r2SCAN run on AlGaNi14 (P4/mmm) finished: cell length a = 4.962 angstrom, c-axis length = 7.016 angstrom
PBEsol run on YRuO3 (Pnma) finished: cell length a = 5.818 angstrom, lattice parameter b = 7.496 angstrom, c-axis length = 5.119 angstrom, ρ = 7.081 g/cc, average nearest-neighbor distance ⟨dNN⟩ = 2.069 angstrom, shortest bond length from Ru to its first coordination sphere = 2.016 angstrom; vs measured: a = 5.825, b = 7.554, c = 5.209 Å (300 K, synchrotron X-ray powder refinement, on the paper's own axes)